Computed values

| formula | symmetry | system | method | remark | result | measured |
|---|---|---|---|---|---|---|
| Co1 Ni1 | Pnma | - | DFT-PBEsol | - | bulk modulus K 238 GPa | - |
| Al3 B2 Ru4 | P4/mmm | - | r2SCAN + spin-orbit coupling | The undoped crystal's own electrons and holes change the coefficient by 10 μV/K or more up to 10²¹ per cm³ at 300 K, up to 10²¹ at 600 K and up to 10²¹ at 900 K, and the second set's often at heavier doping and lower temperature too. Those values hang on the overlap, and on giving electrons and holes the same relaxation time. r2SCAN can close a real gap. HSE06 gives these bands no gap | undoped conductivity σ along lattice vector a divided by scattering time τ at 300 K 150 ×10¹⁸ per Ω m s; undoped conductivity σ along lattice vector a divided by scattering time τ at 600 K 150 ×10¹⁸ per Ω m s; undoped conductivity σ along lattice vector a divided by scattering time τ at 900 K 140 ×10¹⁸ per Ω m s; intrinsic c-axis conductivity per unit relaxation time (σ_c/τ) at T = 300 K 330 ×10¹⁸ per Ω m s; intrinsic c-axis conductivity per unit relaxation time (σ_c/τ) at T = 600 K 330 ×10¹⁸ per Ω m s; intrinsic c-axis conductivity per unit relaxation time (σ_c/τ) at T = 900 K 330 ×10¹⁸ per Ω m s | - |
| fergusonite YNbO4 | C2/c | at 300 K | DFT-r2SCAN | - | κ_lat 5.0 W/m·K; lattice thermal conductivity κ_pure of isotopically pure material 5.0 W/m·K; phonon thermal conductivity κ_ph in grains of size 100 nm 3.9 W/m·K; lattice thermal diffusivity (D_lat) 2.0 mm²/s; constant-volume heat capacity 2.55 MJ/(m³ K); heat-capacity-weighted relative anharmonic linewidth (% of phonon frequency) 2.4 | - |
| Ge4 Li4 Pr3 | Immm | - | DFT-r2SCAN | - | real dielectric function ε_1(633 nm) 6.4; Im(ε) at 633 nm 16 | - |
| CmPt2Sn | P63/mmc | - | DFT-r2SCAN | - | average Bader charge of Cm 1.59 e; ⟨q_Bader⟩(Pt) -1.11 e; ⟨q_Bader⟩(Sn) 0.62 e | - |
| Ge6 La1 Mn6 | P6/mmm | - | DFT-r2SCAN | - | ρ 7.62 g cm⁻³; cohesive energy 3.79 eV per atom | - |
| Ga4 Hg1 Mn1 S8 | P-4 | - | DFT-r2SCAN | - | electron band mass 0.29 m_e | - |
| Sr2Li2HfSe5 | C2/m | - | DFT-HSE06 | - | atomic volume 24 Å3/atom | - |
| Ba1 Ca3 Mg1 | Pm-3m | - | DFT-r2SCAN | - | ΔE_f 0.0 eV per atom | - |
| CsBCl3 | Pnnm | - | r2SCAN+rVV10 | - | ΔE_f -1.6 eV per atom | - |
| K(110) deposited on YF3(111) | - | - | r2SCAN+rVV10 with HSE06 band edges | - | electron barrier height 2.42 eV | - |
| Ba2 Co1 Ga6 Ir1 | R-3m | - | DFT-r2SCAN | - | atomic volume 21 Å3/atom | - |
| Ag2CuAsSe4 | I-4 | Ag vacancy, site 2a at 0 0 0 | DFT-HSE06 | - | (0/-) defect level above the top of the valence band 0.09 eV; (0/-) defect level below the bottom of the conduction band 0.32 eV | - |
| Ag1 Ba1 Sn1 | Imm2 | - | LDA (VWN) | - | N(E) within ~0.2 eV of E_F 0.370 states/eV per atom | - |
| pyrochlore Pt2In2O7 | - | - | DFT-r2SCAN | - | closest Pt–O contact distance 1.99 Å; closest In–O contact distance 2.16 Å | - |
| ordered Ba0.1875Sr0.0625Ca0.75 | P4/mmm | - | DFT-r2SCAN | - | cohesive energy 2.02 eV per atom; ρ 2.12 g cm⁻³ | - |
| Co2 Cs1 P2 | I4/mmm | - | DFT-r2SCAN | - | R at λ = 450 nm 31 %; R at λ = 550 nm 45 %; R at λ = 633 nm 46 %; R at λ = 650 nm 45 % | - |
| Cs1 Gd1 Se2 Te1 Zn1 | Cmcm | - | r2SCAN+rVV10 | - | electron band mass 24.00 m_e | - |
| Cl8 Cu1 Ga2 | P21/c | - | r2SCAN+rVV10 | - | specific heat c_v at 298 K 0.518 J g⁻¹ K⁻¹ | - |
| In2 S3 Si1 | P-1 | mobile holes (h⁺) | HSE06 + spin-orbit coupling | - | Seebeck coefficient (1e+18 cm⁻³ doping, 300 K) 531 uV/K; Seebeck coefficient (1e+19 cm⁻³ doping, 300 K) 335 uV/K; Seebeck coefficient (1e+20 cm⁻³ doping, 300 K) 156 uV/K; Seebeck coefficient (1e+21 cm⁻³ doping, 300 K) 46 uV/K | - |
| (Ta2O5)0.68(Al2O3)0.32 glass | - | - | r2SCAN+rVV10 | a learned potential made the glass | ε_∞ 3.85; total static dielectric constant 15.9 | - |
| Co1 O4 Sr2 | P21/c | - | r2SCAN+U | - | E_hull 0.0 meV per atom; ρ 4.74 g cm⁻³ | - |
| rhombohedral Ga2O3(0001)/ZnPdF6(0001), lattice match 2 | - | - | r2SCAN+rVV10 with HSE06 band edges | - | VBO (Ga2O3 − ZnPdF6) 2.04 eV; CBO (Ga2O3 − ZnPdF6) 2.77 eV | - |
| Ce1 Cl6 Cs1 In2 | R3 | - | DFT-HSE06 | - | size of the largest magnetic moment inside any cerium atomic sphere 0.98 Bohr magnetons | - |
| Ga2AsP(001) [zincblende (100)]/TiO2(112) (I41/amd) | - | - | r2SCAN+rVV10 with HSE06 band edges | - | VBO (Ga2AsP − TiO2) 3.32 eV; CBO (Ga2AsP − TiO2) 1.48 eV | - |
| chalcopyrite AgAlS2 | - | -1% axial strain in the [001] direction | DFT-r2SCAN | - | theoretical direct gap E_g,dir 2.534 eV | unstrained AgAlS2 (I-42d): band gap 3.19 eV (single crystal, 300 K, thermoreflectance) |
| Ga2 Ir1 Ru1 | Fm-3m | - | DFT-r2SCAN | - | bulk modulus K 240 GPa | - |
| Ag1 Al3 Mg1 | P21/m | - | DFT-r2SCAN | - | C11 114 GPa; C12 31.0 GPa; C13 57.4 GPa; C22 128 GPa; C23 65.4 GPa; C33 120 GPa | - |
| KZnF3(100)/Ba2MgWO6(100) | - | - | r2SCAN+rVV10 with HSE06 band edges | - | VBO (KZnF3 − Ba2MgWO6) -1.37 eV; CBO (KZnF3 − Ba2MgWO6) 0.719 eV | - |
| Gd2 O3 | R-3c | 600 K | DFT-r2SCAN | - | median mean free path of heat-carrying phonons 39 nm; median group velocity of heat-carrying phonons 2.6 km/s; median lifetime of the phonons responsible for heat conduction 12 ps | - |
| F6 La1 V1 | Fm-3m | - | r2SCAN+U | - | magnetic moment 0.2 μ_B/atom | - |
| Ce3 K3 Mg1 Se8 | R-3m | - | r2SCAN+rVV10 | - | normalized first moment of the occupied Se 4p projected density of states about E_F -2.04 eV | - |